Simulation summary

Crystal	Space group	System	Method	Remark	Result	experiment
GaIrNiHf	I-4m2, No. 119	-	DFT (r2SCAN)	-	DOS at E_F 0.33 per eV per atom	-
SnZn2GeAs4	I-4, No. 82	Va_Ge^{0}, Ge-rich conditions	DFT (r2SCAN)	ends as As on Ge's site beside a vacancy of As	change in total magnetization 0.0 μB	-
(11-20)-oriented Ga2Ir3Mn surface	P-3m1, No. 164	-	DFT (r2SCAN)	-	specific surface energy 1.9 J/m2	-
PaMg2N3	Immm, No. 71	-	DFT (r2SCAN)	-	formation energy -1.4 eV atom⁻¹	-
Ca2B2O5	P2_1/c, No. 14	-	DFT (r2SCAN)	-	density-of-states mass of conduction electrons 0.54 m_0; effective conduction band density of states (300 K) 9.8e+18 cm⁻³; energy difference between the first and second conduction bands 0.40 eV; effective mass of a hole (m*_h) 3.6 m_0; density of states effective mass of holes 6.2 m_0; effective density of states at the valence band edge at 300 K 3.9e+20 cm⁻³	-
BaRb6Cl8	Fm-3m, No. 225	-	r2SCAN+rVV10	-	splitting of the top two valence bands 0.00 eV	-
Hg2SeS	I-42d, No. 122	conduction electrons	r2SCAN+SOC	The undoped crystal's own electrons and holes change the coefficient by 10 μV/K or more up to 10¹⁸ per cm³ at 300 K, up to 10¹⁹ at 600 K and up to 10¹⁹ at 900 K, and the second set's often at heavier doping and lower temperature too. Those values hang on the gap, and on giving electrons and holes the same relaxation time. r2SCAN can close a real gap. HSE06 gives these bands a gap of 0.01 eV	S at carrier concentration 1e+18 cm⁻³ and T = 900 K -34 μV K⁻¹; S at carrier concentration 1e+19 cm⁻³ and T = 900 K -54 μV K⁻¹	-
Bi2InPd9	P4/mmm, No. 123	-	DFT (r2SCAN)	-	Pd 4d orbital occupancy per atom 9.3; mean energy of the filled palladium 4d states measured from the Fermi level -2.89 eV; In 5s orbital occupancy per atom 1.2; mean energy of the filled indium 5s states measured from the Fermi level -6.06 eV; In 5p orbital occupancy per atom 1.9; mean energy of the filled indium 5p states measured from the Fermi level -3.97 eV	-
CuSmTeS	Pbca, No. 61	-	DFT (r2SCAN)	-	Cu–S nearest-neighbor distance 2.29 angstrom; Cu–Te nearest-neighbor distance 2.58 angstrom; Sm–S nearest-neighbor distance 2.82 angstrom	-
AlHf2N3	Immm, No. 71	-	DFT (r2SCAN)	-	lowest optical phonon frequency at Γ (imaginary shown as negative) 140.3 cm-1	-
MoScSr2O6	P2_1/c, No. 14	-	r2SCAN+U	-	Mo–O nearest-neighbor distance 1.92 angstrom; Sc–O nearest-neighbor distance 2.06 angstrom; Sr–O nearest-neighbor distance 2.55 angstrom	-
Zn6AuRh	Fmmm, No. 69	-	DFT (r2SCAN)	-	average Bader volume of Rh 17.4 Å^3; average Bader volume of Au 19.6 Å^3; average Bader volume of Zn 12.9 Å^3	-
bütschliite K2CaC2O6	-	-	LAK	-	cell length a 5.375 angstrom; c-axis length 17.929 angstrom	a = 5.38, c = 18.12 Å (diffraction)
CaSnTeO6	P312	-	DFT (r2SCAN)	-	static dielectric constant ε_0 9	-
PtHg8Ag16Ge7O32	P1, No. 1	-	DFT (r2SCAN)	-	formation energy -0.7 eV atom⁻¹	-
SnSiC	P-3m1, No. 164	-	AM05	-	average DOS within approximately ±0.2 eV of the Fermi level 0.128 states/eV per atom	-
Pd2YB	P6_222, No. 180	-	DFT (r2SCAN)	-	bulk modulus 141 GPa	-
IrAl4Ge	I41/amd	-	DFT (r2SCAN)	-	Ir–Al nearest-neighbor distance 2.50 angstrom; Al–Ge nearest-neighbor distance 2.66 angstrom	-
C6F8O4	P-1, No. 2	+1.5% uniaxial strain parallel to [100]	B3PW91	-	calculated band-gap energy 4.8 eV	-
Bi2InS4	Pbam	-	DFT (r2SCAN)	-	Bi 6s orbital occupancy per atom 1.9; mean energy of the filled bismuth 6s states measured from the Fermi level -11.49 eV; Bi 6p orbital occupancy per atom 2.3; In 5s orbital occupancy per atom 1.0; mean energy of the filled indium 5s states measured from the Fermi level -7.36 eV; In 5p orbital occupancy per atom 1.6	-
CuGd2CsS4	Cmcm, No. 63	-	r2SCAN+rVV10	-	magnetic moment 0.0 Bohr magnetons per atom	-
anti-K2NiF4-type Sr4P2O	-	-	derived from G0W0@HSE06	-	E_g(G0W0) − E_g(HSE06) 0.65 eV	-
Ga6Ir5Ni	P2/m, No. 10	-	DFT (r2SCAN)	-	Ni 3d orbital occupancy per atom 8.9; mean energy of the filled nickel 3d states measured from the Fermi level -2.07 eV; Ir 5d orbital occupancy per atom 8.1; mean energy of the filled iridium 5d states measured from the Fermi level -3.33 eV; Ga 4s orbital occupancy per atom 1.0; mean energy of the filled gallium 4s states measured from the Fermi level -8.41 eV	-
C6H12CaO14P2	P-1, No. 2	conduction electrons	r2SCAN+SOC	-	S at carrier concentration 1e+18 cm⁻³ and T = 900 K -731 μV K⁻¹; S at carrier concentration 1e+19 cm⁻³ and T = 900 K -533 μV K⁻¹; S at carrier concentration 1e+20 cm⁻³ and T = 900 K -334 μV K⁻¹; S at carrier concentration 1e+21 cm⁻³ and T = 900 K -129 μV K⁻¹	-
InZnF6	R-3, No. 148	T = 300 K	DFT (r2SCAN)	-	phononic part of the thermal conductivity 4.2 W/m-K; isotopically pure lattice thermal conductivity 4.2 W/m-K; lattice thermal conductivity at a grain size of 100 nm 3.3 W/m-K; thermal diffusivity α (lattice only) 1.5 mm²/s; isochoric heat capacity per unit volume 2.76 MJ/(m³ K); specific-heat-weighted anharmonic phonon linewidth in percent of frequency 4.9	-
Si2ON2	Cmc2_1, No. 36	Ti_Si	DD-RSH-CAM	-	transition level ε(-1/0) measured from the VBM 4.80 eV; transition level ε(-1/0) measured down from the CBM 3.33 eV	-
CuGdO2	P6_3/mmc, No. 194	Va_O^{0}, O-rich conditions	DFT (r2SCAN)	-	formation energy without structural relaxation 5.88 eV; change in total magnetization 0.0 μB	-
Ba4CaTe5	R-3m	-	r2SCAN and r2SCAN+rVV10	-	high-frequency dielectric constant 5.53; ionic dielectric constant ε_ion 5.78; refractive index (RI) 2.35; birefringence Δn 0.009; sub-bandgap reflectance 0.163; clamped-ion polarisability 58.6 Å³ per formula unit	-
Ni3Lu2Si5	Ibam, No. 72	-	DFT (r2SCAN)	-	Lu 5d PDOS at E_F (states/eV/Lu atom) 0.28; Lu 4f PDOS at E_F (states/eV/Lu atom) 0.003; Ni 3d PDOS at E_F (states/eV/Ni atom) 0.25; Si 3p PDOS at E_F (states/eV/Si atom) 0.16	-
InBa2SbSe5	Cmc2_1, No. 36	hole carriers	HSE06+SOC	-	S at carrier concentration 1e+18 cm⁻³ and T = 900 K 650 μV K⁻¹; S at carrier concentration 1e+19 cm⁻³ and T = 900 K 452 μV K⁻¹; S at carrier concentration 1e+20 cm⁻³ and T = 900 K 256 μV K⁻¹; S at carrier concentration 1e+21 cm⁻³ and T = 900 K 73 μV K⁻¹	-
Ca6IrAg5	Cmmm	-	DFT (r2SCAN)	-	stiffness matrix element C44 24.7 GPa; stiffness matrix element C55 23.5 GPa; stiffness matrix element C66 7.7 GPa	-
PtAgAsS2	Cmc2_1, No. 36	-	DFT (r2SCAN)	-	longitudinal piezoelectric e constant maximised over direction 0.52 C/m2; abs(d_h) 0.1 pC/N; maximum thickness-mode electromechanical coupling coefficient k_t² 0.7 %	-